IrErGe [Pnma, no. 62]; r2SCAN; unscreened plasma frequency: 2.64 eV; √⟨v_F²⟩: 4.06 ×10⁵ m/s; electrical resistivity times electron MFP: 30.5 ×10⁻¹⁶ Ω m²; lowest plasma frequency ω_p: 2.11 eV; maximum plasma energy ħω_p: 2.91 eV; ρλ product along the best axis: 23.5 ×10⁻¹⁶ Ω m²
Ca2TaWO6 [R3]; r²SCAN+U; highest spin moment in any atom-centred sphere: 1.41 μ_B
monoclinic HfO2 [P21/c], C on O's site next to interstitial H; PBE0; (+3/+1) thermodynamic transition level above the valence band edge: 2.92 eV; (+1/−1) thermodynamic transition level above the valence band edge: 3.26 eV; (−1/−3) thermodynamic transition level above the valence band edge: 5.50 eV
Sn2P2S6 [R-3, no. 148]; r²SCAN+rVV10; distance to the convex hull: 65 meV per atom; cohesive energy (E_coh): 3.61 eV atom⁻¹; mass per unit volume: 3.39 g cm⁻³; heat of formation with spin-orbit effects included: -0.358 eV atom⁻¹ [experimental value: Sn2P2S6 (monoclinic, second modification): density = 3.57 g/cm³ (X-ray density)]
Zr4MnNi [I422]; r2SCAN; size of the Mn NMR quadrupolar coupling C_Q: 17.7 MHz; highest-frequency Mn NQR line: 4.80 MHz; electric field gradient V_zz at Ni: 0.82 ×10²¹ V/m²; EFG asymmetry (Ni): 0.75; size of the Ni NMR quadrupolar coupling C_Q: 3.21 MHz; highest-frequency Ni NQR line: 1.75 MHz
Ti2Ni3CuGa2 [P3m1]; PBEsol; formation energy per atom: -0.5 eV atom⁻¹
Zn4MoTa [F-43m, no. 216]; r2SCAN; CIELAB lightness: 77; a* value: -1; b* (CIELAB color): -1; C*_ab: 1
Co2CuO4 [Cm, no. 8]; r²SCAN+U; calculated direct band gap: 0.87 eV [experimental value: Co2CuO4 (spinel, Fd-3m): optical gap = 1.38 eV (powder, direct transition, 32 nm crystallites, diffuse reflectance)]
HgSnS2 [R-3m, no. 166]; r2SCAN; calculated bandgap: 0.3 eV
Zn2PdBa [R3m, no. 160]; r2SCAN; real part of the dielectric function at 633 nm: -8.8; dielectric loss factor ε″ at 633 nm wavelength: 9.9
AuCu3-type Sn3Y [Pm-3m, no. 221]; r2SCAN; adhesion energy per unit area on MgO(001) from r2SCAN DFT: 0.35 J m-2; W_ad/W_coh on MgO(001) (r2SCAN): 0.29
Hf2Cr3Al [R-3m]; r2SCAN; ρλ along the worst axis: 34.9 ×10⁻¹⁶ Ω m²
C4H10Cl4MoO2 [Cc, no. 9]; r²SCAN+rVV10; formation energy per atom: -0.6 eV atom⁻¹
RuMnTaGe [F-43m, no. 216]; r2SCAN; NN Mn–Ge separation: 2.61 Å; NN Ta–Mn separation: 2.61 Å; NN Ta–Ru separation: 2.61 Å
Sr2NiO3Cl [P4/nmm]; r²SCAN+U; reflectance at 450 nm: 11 %; reflectance at 550 nm: 14 %; reflectance at 633 nm: 10 %; reflectance at 650 nm: 9 %
TlRbSO4 [Cmcm, no. 63]; r2SCAN; electron DOS effective mass: 0.66 m₀; effective conduction band density of states (300 K): 1.3e+19 cm^-3; energy distance from the lowest conduction band to the next: 0.95 eV; hole effective mass: 1.2 m₀; hole density-of-states effective mass: 2.3 m₀; valence-band effective DOS at 300 K: 8.7e+19 cm^-3
AuCu2AsTe4 [I-42m]; r²SCAN+SOC; mean density of states in a window of roughly ±0.2 eV centred on E_F: 0.268 states/eV per atom
Nb on Si(111); r2SCAN; interfacial energy per unit area (γ_int): -0.26 J m-2
NpP2ClO8 [C2/m, no. 12]; r2SCAN; distance to the convex hull: 106 meV per atom; cohesive energy (E_coh): 5.18 eV atom⁻¹; mass per unit volume: 3.83 g cm⁻³; heat of formation with spin-orbit effects included: -2.261 eV atom⁻¹
CeCu3Cr4O12 [Im-3]; r2SCAN; mean Cr spin moment together with the spin it induces in its surroundings: 1.75 μ_B
AlAu3Y4 [Pmm2, no. 25]; r2SCAN; unscreened plasma frequency: 2.93 eV; √⟨v_F²⟩: 3.36 ×10⁵ m/s; electrical resistivity times electron MFP: 21.1 ×10⁻¹⁶ Ω m²; lowest plasma frequency ω_p: 1.67 eV; maximum plasma energy ħω_p: 4.08 eV; ρλ product along the best axis: 11.4 ×10⁻¹⁶ Ω m²
MgZn2-type Al2Hf; r²SCAN + SOC (remark: The undoped crystal's own electrons and holes change the coefficient by 10 μV/K or more up to 10²¹ per cm³ at 300 K, up to 10²¹ at 600 K and up to 10²¹ at 900 K, and the second set's often at heavier doping and lower temperature too. Those values, of which some even have their sign reversed, hang on the overlap, and on giving electrons and holes the same relaxation time. HSE06 gives these bands no gap); intrinsic a-axis thermopower at 300 K: -10 μV K⁻¹; intrinsic a-axis thermopower at 900 K: -2 μV K⁻¹; undoped thermopower at 300 K with ∇T along c: -13 μV K⁻¹; undoped thermopower at 600 K with ∇T along c: -14 μV K⁻¹; undoped thermopower at 900 K with ∇T along c: -18 μV K⁻¹
Rh2GdSi2 [I4/mmm, no. 139]; PBE+D3; a: 4.026 Å; lattice constant c: 9.938 Å [experimental value: a = 4.042, c = 9.986 Å (ThCr2Si2-type tetragonal, powder X-ray diffraction)]
Ag3Al [R-3m]; SG4 (remark: doubtful: it includes the strain energy of another functional's geometry); formation energy per atom: 0.0 eV atom⁻¹